B2 NiAl [Pm-3m] was studied in PBEsol, where its electronic DOS in a window of about ±0.2 eV centered on the Fermi energy equals 0.409 states/eV per atom, its mean Fermi velocity ⟨vF⟩ equals 7.424 10⁵ m/s, its G_VRH equals 78.11 GPa, its modulus of elasticity (Hill average) equals 203.8 GPa, its elastic constant C11 equals 222.6 GPa and its elastic constant C12 equals 149.4 GPa. In experiments on it, the shear modulus is 71.5 GPa (B2, 298 K), the Young's modulus is 206 GPa (B2), the C11 is 204.6 GPa (single crystal) and the C12 is 143 GPa (B2, single crystal, 298 K).
Tl4SnTe3 [R-3m, no. 166] was studied in r2SCAN+rVV10, where its volume per atom equals 35 A^3/atom. As measured, Tl4SnTe3 (I4/mcm) has a volume of 31.84 Å³/atom (diffraction).
CsK3Pd2Cl8 [Fmmm] was studied in PBEsol (remark: doubtful), where its hole eff. mass (directional harmonic avg.) equals 3.801 m0.
RaPdHg [P-62m, no. 189] was studied in isotropic Eliashberg theory in PBEsol, where its isotropic Eliashberg Tc equals 0.2 K.